DFT results

Cd6Se5Te in P3m1
functional: LDA
remark: doubtful: the gap is so narrow that the bands may be crossed or inverted
theoretical smallest direct gap: 0.030 eV

antifluorite Na₂O, 5 GPa
functional: PBEsol
remark: doubtful
hole eff. mass (directional harmonic avg.): 5.171 m0

Ni₂K₃O₄ in Cmcm
functional: r²SCAN
volume per atom: 15.9 Å³ per atom
expt.: volume 16.02 Å³/atom (diffraction)

Fe₂B₂O₅ in P1̄
functional: PBE
theoretical band gap: 0.25 eV
expt.: band gap 3.6 eV (absorption edge from diffuse reflectance)

InAlP2 in P-4m2
functional: PBEsol+D3(BJ)
theoretical largest energy gap near the Fermi level: 1.475 eV
theoretical highest occupied to lowest unoccupied eigenvalue gap: 1.475 eV
expt.: In0.5Al0.5P (zincblende random alloy, F-43m): smallest direct gap 2.6 eV (film, low-temperature optical absorption)

SnMgCu₂S₄ in P4̄2m
functional: HSE06
theoretical smallest direct band-gap energy Eg,dir: 1.37 eV
density ρ: 3.96 g cm⁻³
expt.: SnMgCu2S4 (I-42m): band gap 1.6 eV

Ga2Al4O9 in C2/c
functional: HSE06
theoretical band gap: 6.41 eV

zinc-blende ZnS, 1.5 GPa
functional: PBEsol
theoretical smallest direct gap: 2.166 eV
expt.: ZnS (β, F-43m) at ambient pressure: band gap 3.66 eV

AlCu₂Ag in P3̄m1
functional: r²SCAN
lowest optical phonon frequency at Γ (imaginary shown as negative): 68.92 cm^-1

CdCl2-type NiCl₂, nanosheet, 4 monolayers
functional: LDA
energy of cleavage: 0.15 J/m^2

NaSbF₆ in R3̄
functional: HSE06
net spin moment: 0.00 μB/atom

Ho2CrO6 in C2/c
functional: r2SCAN, at 300 K with vibrations
vibrationally corrected r²SCAN volume at 300 K: 12.16 Å³ per atom

BaH₂ in Pnma
functional: HSE06
theoretical band gap: 3.71 eV

Ge5Si in Imm2, -2% uniaxial strain along [100]
functional: PET-MAD-S 1.6 (machine-learned potential)
remark: without LO-TO splitting
highest-frequency Γ mode without LO–TO splitting: 391 cm^-1

V₅Si₂O₁₃ in P1
functional: r2SCAN+U
remark: the magnetic order is undecided
net spin moment: 0.35 μB/atom

ordered WSe₀.₂₅S₁.₇₅ in R3m
functional: PBE+D3(BJ)
ε(0): 12.0

O3-TiNaO₂
functional: PBEsol
incompressibility: 135 GPa

TiNa₂Br₆ in R3̄
functional: r2SCAN+rVV10
net spin moment: 0.00 μB/atom

ordered Ta₀.₅Nb₀.₅Ru in P4/mmm
functional: r²SCAN
volume per atom: 15.9 Å³ per atom

inverse perovskite SnSr₃O
functional: r²SCAN
density ρ: 4.84 g cm⁻³
energy relative to competing phases: -56 meV per atom
E_coh per atom: 4.00 eV/atom
expt.: density 4.78 g/cm³ (perovskite type)

Cs₂Si₂Te₅ in C2/c
functional: HSE06
theoretical smallest direct band-gap energy Eg,dir: 2.30 eV

CuNi in P4/mmm, at the lattice parameters of IrCu
functional: LDA
electronic DOS in a window of about ±0.2 eV centered on the Fermi energy: 1.453 states/eV per atom
mean Fermi velocity ⟨vF⟩: 2.352 10⁵ m/s
spin polarisation near the Fermi level: -33.58 %
highest spin moment of any atom: 0.171 Bohr magnetons
intraband plasma frequency ωp (isotropic average): 5.154 eV
basal-plane Drude plasma energy ħω_p: 5.319 eV

LiPt2Cu in P63/mmc
functional: r²SCAN
minimum eigenvalue of the electron-phonon resistivity tensor ρe-ph at 300 K: 3.37 micro-ohm cm
ratio of the largest to the smallest principal resistivity: 4.43
phonon-limited resistivity at 77 K from the Ziman formula (r2SCAN): 0.77 micro-ohm cm
temperature coefficient of resistivity (TCR) due to electron-phonon scattering at 300 K, calculated with r2SCAN: 0.358 % per K
Drude relaxation time at 300 K (r2SCAN): 23.3 fs
plasma energy ħω_p (r2SCAN): 6.81 eV

MnHgTeO₆ in P312
functional: r2SCAN+U
density ρ: 7.17 g cm⁻³
energy relative to competing phases: -42 meV per atom

Ac3SbSe3 in Pnma
functional: r2SCAN+rVV10
density ρ: 7.13 g cm⁻³
energy relative to competing phases: 122 meV per atom
E_coh per atom: 5.21 eV/atom

Nb₂Gd₄Na₂K₂O₁₃ in C2/c
functional: r²SCAN
density ρ: 5.64 g cm⁻³
energy relative to competing phases: -7 meV per atom
E_coh per atom: 6.12 eV/atom

Ti₂HfZrO₈ in P1̄
functional: optB88-vdW
ΔEf: -3.61 eV/atom

GaAg₄KSe₄ in P4̄2m
functional: HSE06
theoretical smallest direct band-gap energy Eg,dir: 2.37 eV

NiTeO₃ in Pnma
functional: r2SCAN+U
theoretical smallest direct band-gap energy Eg,dir: 2.93 eV

wurtzite CdSe in P63mc
functional: PBEsol
remark: without LO-TO splitting
highest-frequency Γ mode without LO–TO splitting: 184 cm^-1

cubic SrF₂ in Fm3̄m
functional: PBE0@PBE
theoretical smallest direct gap: 9.965 eV

CoFeP in Pnma
functional: r²SCAN
density ρ: 7.50 g cm⁻³
energy relative to competing phases: -30 meV per atom
E_coh per atom: 4.69 eV/atom
electronic DOS g(EF): 0.25 per eV per atom